Comparing methods with experiment: lattice thermal conductivity at 300 K

InSb (F-43m)
- lab: 0.18 W/(cm K), or 18 W/(m K) (thermal conductivity, 300 K)
- calculated, Boltzmann equation in PET-MAD, on a structure that the potential relaxed and DFT didn't, by the Boltzmann equation in a learned potential: 16.43 W/(m K)

orthorhombic NdGaO3
- lab: 5.9 W/(m K) (thermal conductivity, 295 K, dc heated bar)
- lab: 6.8 W/(m K) (thermal conductivity, 295 K, dc heated bar)
- calculated, r2SCAN: 6.4 W/(m K)
- calculated, Boltzmann equation in the hybrid HSE06: 6.29 W/(m K)

orthorhombic perovskite SrZrO3 (Pnma)
- lab: 0.0226 W/(cm K), or 2.26 W/(m K) (thermal conductivity, ceramic, 298.2 K, 88% dense)
- calculated, r2SCAN: 3.8 W/(m K)
- calculated, Boltzmann equation in r²SCAN: 3.76 W/(m K)
- calculated, Slack's formula on r²SCAN's elastic constants: 11.2 W/(m K)

α-As2Te3 (C2/m)
- lab: 0.025 W/(cm K), or 2.5 W/(m K) (thermal conductivity, 300 K, lattice part)
- calculated, Boltzmann equation in PET-MAD, on a structure that the potential relaxed and DFT didn't, by the Boltzmann equation in a learned potential: 1.32 W/(m K)
- calculated, Boltzmann equation in r²SCAN+rVV10: 1.26 W/(m K)
- calculated, r²SCAN+rVV10: 1.3 W/(m K)

SrY2O4 (Pnma)
- lab: 7.6 W/(m K) (thermal conductivity, polycrystal, 300 K, 98.8% dense, laser flash)
- calculated, Slack's formula on r²SCAN's elastic constants: 6.1 W/(m K)
- calculated, Boltzmann equation in the hybrid HSE06, by the Boltzmann equation in HSE06: 4.02 W/(m K)
- calculated, r2SCAN: 4.4 W/(m K)

chalcopyrite CuGaS2
- lab: 9.3 W/(m K) (thermal conductivity, 295 K)
- calculated, r2SCAN: 10.96 W/(m K)
- calculated, Boltzmann equation in the hybrid HSE06, by the Boltzmann equation in HSE06: 9.39 W/(m K)
- calculated, PBEsol: 14.68 W/(m K)

CaMg2Bi2 (P-3m1)
- lab: 2.91 W/(m K) (thermal conductivity, polycrystal, 295 K, less the electrons' part, measured total less Wiedemann-Franz electronic part)
- lab: 2.9 W/(m K) (thermal conductivity, polycrystal, 302 K, less the electrons' part)
- calculated, r2SCAN: 4.766 W/(m K)
- calculated, PBEsol: 3.845 W/(m K)
- calculated, Boltzmann equation in r²SCAN: 4.75 W/(m K)

Ca4YO(BO3)3 (Cm)
- lab: 3.01 W/(m K) (thermal conductivity, single crystal, along Z, 293 K, along dielectric axis Z)
- calculated, Boltzmann equation in the hybrid HSE06, by the Boltzmann equation in HSE06: 1.85 W/(m K)
- calculated, Boltzmann equation in the hybrid HSE06: 1.79 W/(m K)
- calculated, Boltzmann equation in r²SCAN: 1.83 W/(m K)